First-principles data

- AlCuLa3 (C2/m): r2SCAN field gradient Vzz (Cu) -5.12 ×10²¹ V/m², field gradient's asymmetry (Cu) 0.06, quadrupole coupling size (Cu) 27.2 MHz, highest NQR line (Cu) 13.6 MHz, field gradient Vzz (Al) 1.18 ×10²¹ V/m², field gradient's asymmetry (Al) 0.46
- Zr2InN (R-3m): r2SCAN states at the Fermi level 0.42 per eV per atom
- CoCrWO6 (P42nm): r2SCAN+U shifted to the HSE06 gap refractive index at long wavelengths 2.50, electronic permittivity 6.27, refractive index at 589 nm 2.68, birefringence at long wavelengths 0.144, birefringence at 589 nm 0.157, onset of direct absorption at 1 per μm 2.50 eV
- WMo2Nb (Ama2): PBEsol longitudinal speed of sound in a polycrystal 5.552 km/s, transverse speed of sound in a polycrystal 2.628 km/s, elastic Debye temperature 348.0 K
- Ga2InS2Se (Cm): r2SCAN+D3(BJ) hole mass (harmonic mean over directions) 0.695 m_e, highest zone-centre vibration of the computed cell 343.7 cm⁻¹
- (011) SnBa2Te5 surface (Pnma), 0.5 Te (out of 2 Te) termination above Ba, 1.5 Te (out of 2 Te) and Te: r2SCAN+rVV10 tensile surface stress averaged over directions 0.5 N/m
- V2O3F3 (P1): r2SCAN+U volume 12.5 Å³/atom
- Bi4Al2Ba3 (C2/c), temperature: 900, bands: hse06, carriers: holes, doping: 19: AMSET without the carriers' screening of phonons (r2SCAN's bands fitted to HSE06's, with spin-orbit coupling) Seebeck coefficient with 10¹⁹ holes per cm³ at 900 K by AMSET 236 μV/K, peak power factor with holes at 900 K by AMSET 5.6 μW/(cm K²), peak power factor with holes at 900 K by AMSET along the best axis 6.8 μW/(cm K²), ratio of the best axis's peak power factor with holes at 900 K by AMSET to the worst axis's at that doping 1.3, peak figure of merit with holes at 900 K for an assumed lattice 0.33
- Cu5YBa2S6 (C2/m): r2SCAN rms displacement along one axis at 0 K (Ba) 0.040 Å, rms displacement along one axis at 0 K (Y) 0.039 Å, rms displacement along one axis at 0 K (Cu) 0.053 Å, rms displacement along one axis at 0 K (S) 0.052 Å
- SrMgPdAg (R3m): r2SCAN elastic constant (C11) 88.8 GPa, elastic constant (C12) 35.5 GPa, elastic constant (C13) 24.1 GPa, elastic constant (C33) 57.2 GPa, elastic constant (C44) 19.0 GPa, elastic constant (C14) -0.6 GPa
- Ag3La2Sr (P4/mmm): r2SCAN resistivity at 300 K 38.0 μΩ cm
- AlAgTeSe (I212121): r2SCAN+rVV10 formation energy -0.54 eV/atom
- N-niobium pentoxide, oxygen vacancy, 4i site at (0.3, 0, 0.78): DD-RSH-CAM (remark: further charges may be stable; By its imaginary polar vibration the perfect crystal would distort at 0 K, and these numbers are for the undistorted form) zero phonon line (hole capture at charge +1) 3.01 eV, relaxation energy (hole capture at charge +1) 1.20 eV, mean phonon energy (hole capture at charge +1) 86 meV, lower bound on the Huang Rhys factor (hole capture at charge +1) 14.0, classical barrier to nonradiative capture (hole capture at charge +1) 0.68 eV, emission peak if radiative (hole capture at charge +1) 1.81 eV
- Tl3(HSeO4)(SeO4) (Cm): r2SCAN mean Bader basin volume (Tl) 28.4 Å³, mean Bader basin volume (H) 1.3 Å³, mean Bader basin volume (Se) 8.5 Å³, mean Bader basin volume (O) 16.5 Å³
- (102) In2CdGeN4 surface (I-42m): the study of adsorption in HSE06+D4 (starting from r2SCAN's structures) (remark: at this coverage) adsorption energy of H by HSE06+D4 -1.46 eV
- CoGe2 (P42/mnm), +3% biaxial strain in the (001) plane: PET-OMat-S (machine-learned potential) energy relative to the unstrained cell 17.70 meV/atom, mean in-plane stress, positive in tension 5.212 GPa
- TiPd, (100) film, about 11 Å thick: MS-B86bl work function 4.02 eV
- wurtzite cadmium sulfide, uniaxially strained by +3% along [0001], zero transverse strain: HSE06 calculated smallest direct gap 1.853 eV [experiment: unstrained CdS (P63mc): band gap = 2.5 eV (298 K)]
- La3Sb2S (Immm): r2SCAN+rVV10 interband ε2 (0.5 eV) 4.7, interband ε2 (0.75 eV) 1.5, interband ε2 (1 eV) 0.67, interband ε2 (1.25 eV) 1.1, interband ε2 (1.5 eV) 3.7, interband ε2 (2 eV) 6.9
- CuSrF4 (I4/mcm): r2SCAN shifted to the HSE06 gap refractive index at long wavelengths 1.47, electronic permittivity 2.17, refractive index at 589 nm 1.48, birefringence at long wavelengths 0.019, birefringence at 589 nm 0.021, Abbe number 86
- Rb2GeF6 (P-3m1): r2SCAN mean phonon frequency (Rb) 83 cm-1, mean phonon frequency (Ge) 309 cm-1, mean phonon frequency (F) 311 cm-1
- P_Si substitutional impurity at the NiSi(010)∥Si(001) interface, 1.69 × 10¹⁴ atoms per square centimeter: r2SCAN (remark: an idealized interface; this method failed its lab check) segregation energy (from the interior of Si) -0.74 eV, segregation energy (from the interior of NiSi) -0.60 eV, partition energy (inside NiSi less inside Si) -0.14 eV, shift of the electron barrier (doped less clean) -0.07 eV
- Na4NiP2O7F2 (Imma): r2SCAN+U electron density of states mass 24 m_e, effective density of conduction states at 300 K 2.9e+21 per cm³, distance to the next conduction band of its spin 0.08 eV, hole mass 18 m_e, hole density of states mass 11 m_e, effective density of valence states at 300 K 9.2e+20 per cm³
- GeSiC3 (Imm2): GFN1-xTB (tight binding) (remark: doubtful: the average over energy may be far from the value at the Fermi level itself, and can even change the other way) density of states within about 0.4 eV of the Fermi level 0.077 states/eV per atom
- (106) TiU surface (Pmma): PBEsol work function 4.00 eV
- YCrO4 (I41/a): r2SCAN+U, with HSE06's ε∞ highest vibration at Γ, with the longitudinal shift 918 cm⁻¹, largest principal refractive index 2.17
- hafnon (hafnium silicate): PBEsol volume 10.7 Å³/atom [experiment: volume = 10.73 Å³/atom (diffraction)]
- Co3CrTa2 (R-3m): r2SCAN density 12.5 g/cm³
- Ta4Ca3O12F2 (R-3m): r2SCAN (remark: has imaginary modes) static dielectric constant 97.9
- NdIBr2 (C2/m): HSE06 (remark: 4f levels left out) calculated least direct gap 4.21 eV, calculated band gap with spin-orbit coupling 3.76 eV, calculated least direct gap with spin-orbit coupling 4.08 eV
- Zn2RhY2 (C2/c): r2SCAN (remark: metallic, and in good metals electrons carry most of the heat) bulk over shear modulus 4.23, longitudinal sound speed 3.89 km/s, transverse sound speed 1.65 km/s, mean sound speed 1.87 km/s, Debye temperature 203 K, minimum lattice thermal conductivity 0.53 W/(m K)
- MoPu3Rb2O12 (C2): r2SCAN cohesive energy 5.39 eV/atom, density 6.10 g/cm³, formation energy with spin-orbit coupling -2.627 eV/atom